Calculated properties

## layered perovskite Sr2RuO4
revPBE results
orientation-averaged shear modulus G: 62.5 GPa
Young's modulus (isotropic average): 160 GPa
orientation-averaged Poisson's ratio: 0.281
elastic stiffness constant C11: 227 GPa
elastic stiffness constant C12: 77.5 GPa
elastic stiffness constant C13: 71.8 GPa
experiment: shear modulus 66.8 GPa (a Voigt average, at room temperature, from the elastic constants, on a single crystal), C11 235 GPa (single crystal, 4 K, pulse-echo ultrasound), C12 128 GPa (single crystal, 4 K, pulse-echo ultrasound), C13 71 GPa (300 K, resonant ultrasound spectroscopy)